Calculated properties

r2SCAN+rVV10 gives C₆H₄LiNO₃ (C2/c) a C 2p orbital occupancy per atom of 2.7, an occupied C 2p band centre relative to the VBM of -5.07 eV, an O 2p orbital occupancy per atom of 4.8, an occupied O 2p band centre relative to the VBM of -2.59 eV, a N 2p orbital occupancy per atom of 2.6 and an occupied N 2p band centre relative to the VBM of -6.92 eV.

DFT (r2SCAN) predicts that Sc₅Te₄ (I4/m) (spin polarisation off) has a volume of 27.3 Å^3/atom.

PET-OMAD-S (machine-learned potential) gives RuCa₂ (Fm-3m) a lowest zone-center optical phonon frequency (negative if imaginary) of 127.8 cm-1.

DFT (r2SCAN) gives MgZr3Zn4 (Im-3m) a surface energy weighted by Wulff facet area fractions of 1.60 J m-2, a largest {hkl} Wulff area fraction of 46 %, a flatness of the equilibrium crystal shape of 1, an elongation of the Wulff polyhedron of 1, a Wadell sphericity of the Wulff polyhedron of 0.97 and an E_form (5 nm NP) of -0.014 eV per atom.

DFT (r2SCAN) predicts that NiPt8Cu2 (C2/m) has a Ni-3d N(EF) per eV per Ni atom of 1.07, a Pt-5d N(EF) per eV per Pt atom of 1.02 and a Cu-3d N(EF) per eV per Cu atom of 0.36.

DFT (r2SCAN) gives a Se dopant on a Mg site in chalcopyrite magnesium germanium phosphide (substitution level 1/8) a unit-cell parameter a of 5.777 Å, a c-axis lattice parameter of 10.58 Å, an average distance from the dopant site to its 4 nearest neighbors of 2.739 Å and a change in cell volume per atom of 0.346 %.

DFT (r2SCAN) gives Al₂CuNiRu (I4mm) a unit-cell parameter a of 2.960 Å, a c-axis lattice parameter of 14.15 Å, a mass density of 7.428 g/cm³, a mean NN distance of 2.512 Å, a smallest first-neighbour distance of nickel of 2.496 Å and a maximum first-shell bond length around nickel of 2.960 Å.

r2SCAN+rVV10 predicts that HgTl₂Cs₂Se₄ (P-1) has a Cs 5p orbital occupancy per atom of 5.9, an occupied Cs 5p band centre relative to the VBM of -8.44 eV, a Tl 6s orbital occupancy per atom of 1.8, an occupied Tl 6s band centre relative to the VBM of -4.68 eV, a Tl 6p orbital occupancy per atom of 1.2 and a Hg 5d orbital occupancy per atom of 9.9.

DFT (r2SCAN) gives Cu3(PF6)F6 (Im-3m) (remark: has imaginary modes; without LO-TO splitting) a highest optical phonon frequency at Γ of 810 cm-1.

DFT (r2SCAN) predicts that Al₂Be₂O₅ (Cm) (temperature: 300) has a phonon thermal conductivity κph in the direction where it is highest, from the Boltzmann equation with r2SCAN at room temperature of 41.67 W m⁻¹ K⁻¹, a mean κ_lat at room temperature with no phonon–isotope scattering (r2SCAN phonon BTE) of 30.10 W m⁻¹ K⁻¹, a 4-phonon to total scattering rate ratio for heat-carrying modes (phonon BTE, r2SCAN, 300 K) of 5.0 %, a mean free path above which phonons carry half of the heat at room temperature (Boltzmann transport, r²SCAN) of 62.2 nm, a r2SCAN phonon thermal conductivity in the a direction at room temperature from Boltzmann transport theory of 32.91 W m⁻¹ K⁻¹ and a b-axis κl at room temperature obtained by solving the BTE with the r²SCAN functional of 41.67 W m⁻¹ K⁻¹.

DFT (r2SCAN) predicts that the (10-11) Ag₅Ba surface (P6/mmm) (top layer Ag, then BaAg₂) has a WF of 3.29 eV.

r2SCAN+rVV10 predicts that Rb₂Se₅ (P2₁2₁2₁) has a volume of 31.3 Å^3/atom. As measured, it has a volume of 32.22 Å³/atom (diffraction).